Simulation summary

We ran r2SCAN meta-GGA on V3Te2Se2 (C2/m, monoclinic) and found that its convex hull distance ΔE_hull is 13 meV atom⁻¹, its cohesive energy per atom is 4.20 eV/atom, its DOS(EF) is 0.13 per eV per atom, its unrenormalized Sommerfeld coefficient γ0 is 2.10 mJ/(mol K²), its volumetric mass density is 6.07 g/cm3 and its DFT+SOC formation energy is -0.819 eV/atom. When HfMn2 (P63/mmc) is calculated with r2SCAN meta-GGA, the convex hull distance ΔE_hull is 0.0 meV atom⁻¹, the cohesive energy per atom is 4.46 eV/atom, the DOS(EF) is 0.49 per eV per atom, the unrenormalized Sommerfeld coefficient γ0 is 3.48 mJ/(mol K²), the volumetric mass density is 10.08 g/cm3 and the DFT+SOC formation energy is -0.195 eV/atom. Experimentally, it has a formation enthalpy of -60.9 kJ/mol (powder, high-temperature direct synthesis calorimetry). We ran r2SCAN meta-GGA on Eu2Ge (Pnma, orthorhombic) and found that its convex hull distance ΔE_hull is 0.0 meV atom⁻¹, its cohesive energy per atom is 3.44 eV/atom, its DOS(EF) is 0.22 per eV per atom, its unrenormalized Sommerfeld coefficient γ0 is 1.53 mJ/(mol K²) and its volumetric mass density is 6.99 g/cm3. When BaAgAs2 (Cmcm, orthorhombic) is calculated with r2SCAN+rVV10, the convex hull distance ΔE_hull is 38 meV atom⁻¹, the cohesive energy per atom is 3.59 eV/atom, the DOS(EF) is 0.32 per eV per atom, the unrenormalized Sommerfeld coefficient γ0 is 3.04 mJ/(mol K²) and the volumetric mass density is 6.57 g/cm3. We ran r2SCAN meta-GGA on NiPd5Zn2 (Pbam, orthorhombic) and found that its convex hull distance ΔE_hull is 44 meV atom⁻¹, its cohesive energy per atom is 3.83 eV/atom, its DOS(EF) is 0.42 per eV per atom, its unrenormalized Sommerfeld coefficient γ0 is 7.92 mJ/(mol K²) and its volumetric mass density is 10.64 g/cm3. We ran r2SCAN meta-GGA on RbTl2Cu2F7 (I4/mmm, tetragonal) and found that its convex hull distance ΔE_hull is 25 meV atom⁻¹, its cohesive energy per atom is 3.65 eV/atom, its DOS(EF) is 0.15 per eV per atom, its unrenormalized Sommerfeld coefficient γ0 is 4.3 mJ/(mol K²), its volumetric mass density is 6.76 g/cm3 and its DFT+SOC formation energy is -2.049 eV/atom. When CaAuSn (Imm2) is calculated with r2SCAN meta-GGA, the convex hull distance ΔE_hull is 7 meV atom⁻¹, the cohesive energy per atom is 3.72 eV/atom, the DOS(EF) is 0.33 per eV per atom, the unrenormalized Sommerfeld coefficient γ0 is 2.34 mJ/(mol K²), the volumetric mass density is 8.20 g/cm3 and the DFT+SOC formation energy is -0.806 eV/atom. When Eu2Pt7 (P6_3/mmc, hexagonal) is calculated with r2SCAN meta-GGA, the convex hull distance ΔE_hull is 0.0 meV atom⁻¹, the cohesive energy per atom is 5.71 eV/atom, the DOS(EF) is 1.21 per eV per atom, the unrenormalized Sommerfeld coefficient γ0 is 25.65 mJ/(mol K²), the volumetric mass density is 16.44 g/cm3 and the DFT+SOC formation energy is -0.787 eV/atom. When Sr3Zn2In2 (C2/m, monoclinic) is calculated with r2SCAN meta-GGA, the convex hull distance ΔE_hull is 31 meV atom⁻¹, the cohesive energy per atom is 2.27 eV/atom, the DOS(EF) is 0.61 per eV per atom, the unrenormalized Sommerfeld coefficient γ0 is 10.01 mJ/(mol K²) and the volumetric mass density is 4.76 g/cm3. When Mg7In (P-6m2, hexagonal) is calculated with r2SCAN meta-GGA, the convex hull distance ΔE_hull is 7 meV atom⁻¹, the cohesive energy per atom is 1.85 eV/atom, the DOS(EF) is 0.36 per eV per atom, the unrenormalized Sommerfeld coefficient γ0 is 6.88 mJ/(mol K²) and the volumetric mass density is 2.64 g/cm3. When PdPtSe2 (P-4m2, tetragonal) is calculated with r2SCAN meta-GGA, the convex hull distance ΔE_hull is 26 meV atom⁻¹, the cohesive energy per atom is 4.08 eV/atom, the DOS(EF) is 0.12 per eV per atom, the unrenormalized Sommerfeld coefficient γ0 is 1.16 mJ/(mol K²), the volumetric mass density is 8.76 g/cm3 and the DFT+SOC formation energy is -0.348 eV/atom. When ordered LaNi2As1.5P0.5 (P-4m2, tetragonal) is calculated with r2SCAN meta-GGA, the convex hull distance ΔE_hull is 31 meV atom⁻¹, the cohesive energy per atom is 4.80 eV/atom, the DOS(EF) is 0.40 per eV per atom, the unrenormalized Sommerfeld coefficient γ0 is 4.70 mJ/(mol K²) and the volumetric mass density is 7.66 g/cm3. When CoGa3 (Cmcm, orthorhombic) is calculated with r2SCAN meta-GGA, the convex hull distance ΔE_hull is 77 meV atom⁻¹, the cohesive energy per atom is 3.42 eV/atom, the DOS(EF) is 0.20 per eV per atom, the unrenormalized Sommerfeld coefficient γ0 is 1.88 mJ/(mol K²) and the volumetric mass density is 7.81 g/cm3. As measured, CoGa3 (tetragonal, P42/mnm) has a Sommerfeld coefficient of 2.5 mJ/(mol K²). We ran r2SCAN meta-GGA on CaIrGa5 (P4/mmm) and found that its convex hull distance ΔE_hull is 60 meV atom⁻¹, its cohesive energy per atom is 3.81 eV/atom, its DOS(EF) is 0.28 per eV per atom, its unrenormalized Sommerfeld coefficient γ0 is 4.69 mJ/(mol K²), its volumetric mass density is 7.55 g/cm3 and its DFT+SOC formation energy is -0.459 eV/atom. We ran r2SCAN meta-GGA on Mg5Ga12Al2 (C2/m, monoclinic) and found that its convex hull distance ΔE_hull is 107 meV atom⁻¹, its cohesive energy per atom is 2.64 eV/atom, its DOS(EF) is 0.29 per eV per atom, its unrenormalized Sommerfeld coefficient γ0 is 13.1 mJ/(mol K²) and its volumetric mass density is 4.75 g/cm3. When YPd4AuAl2 (I4/mmm, tetragonal) is calculated with r2SCAN meta-GGA, the convex hull distance ΔE_hull is 0.0 meV atom⁻¹, the cohesive energy per atom is 4.81 eV/atom, the DOS(EF) is 0.21 per eV per atom, the unrenormalized Sommerfeld coefficient γ0 is 4.00 mJ/(mol K²), the volumetric mass density is 9.89 g/cm3 and the DFT+SOC formation energy is -0.923 eV/atom. When Ho5Rh3 (P6_3/mcm, hexagonal) is calculated with r2SCAN meta-GGA, the convex hull distance ΔE_hull is 35 meV atom⁻¹, the DOS(EF) is 0.67 per eV per atom, the unrenormalized Sommerfeld coefficient γ0 is 12.56 mJ/(mol K²), the volumetric mass density is 10.45 g/cm3 and the M_tot (excl. 4f) is 0.57 μB per formula unit. When Ba6ZnIn3 (P2_1/m, monoclinic) is calculated with r2SCAN meta-GGA, the convex hull distance ΔE_hull is 47 meV atom⁻¹, the cohesive energy per atom is 2.47 eV/atom, the DOS(EF) is 0.57 per eV per atom, the unrenormalized Sommerfeld coefficient γ0 is 13.3 mJ/(mol K²) and the volumetric mass density is 5.10 g/cm3. We ran r2SCAN meta-GGA on LaMgNi (Pmma, orthorhombic) and found that its convex hull distance ΔE_hull is 10 meV atom⁻¹, its cohesive energy per atom is 3.65 eV/atom, its DOS(EF) is 0.69 per eV per atom, its unrenormalized Sommerfeld coefficient γ0 is 4.86 mJ/(mol K²) and its volumetric mass density is 5.43 g/cm3. We ran r2SCAN meta-GGA on MoNiGa (Imma) and found that its convex hull distance ΔE_hull is 45 meV atom⁻¹, its cohesive energy per atom is 4.62 eV/atom, its DOS(EF) is 0.55 per eV per atom, its unrenormalized Sommerfeld coefficient γ0 is 3.87 mJ/(mol K²) and its volumetric mass density is 9.59 g/cm3. We ran r2SCAN meta-GGA on Ba3In2Al2 (C2/m, monoclinic) and found that its convex hull distance ΔE_hull is 43 meV atom⁻¹, its cohesive energy per atom is 3.00 eV/atom, its DOS(EF) is 0.53 per eV per atom, its unrenormalized Sommerfeld coefficient γ0 is 8.75 mJ/(mol K²) and its volumetric mass density is 4.50 g/cm3. We ran r2SCAN meta-GGA on Sc2Zn6Ge3 (P-62m, hexagonal) and found that its convex hull distance ΔE_hull is 52 meV atom⁻¹, its cohesive energy per atom is 2.89 eV/atom, its DOS(EF) is 0.18 per eV per atom, its unrenormalized Sommerfeld coefficient γ0 is 4.7 mJ/(mol K²) and its volumetric mass density is 6.29 g/cm3. We ran r2SCAN meta-GGA on TiIr5Ga4 (P4/mmm) and found that its convex hull distance ΔE_hull is 94 meV atom⁻¹, its cohesive energy per atom is 5.70 eV/atom, its DOS(EF) is 0.44 per eV per atom, its unrenormalized Sommerfeld coefficient γ0 is 10.4 mJ/(mol K²), its volumetric mass density is 15.15 g/cm3 and its DFT+SOC formation energy is -0.514 eV/atom. When ScW2Mn9 (C2) is calculated with r2SCAN meta-GGA, the convex hull distance ΔE_hull is 161 meV atom⁻¹, the cohesive energy per atom is 3.96 eV/atom, the DOS(EF) is 0.71 per eV per atom, the unrenormalized Sommerfeld coefficient γ0 is 20.2 mJ/(mol K²), the volumetric mass density is 8.70 g/cm3 and the DFT+SOC formation energy is 0.125 eV/atom.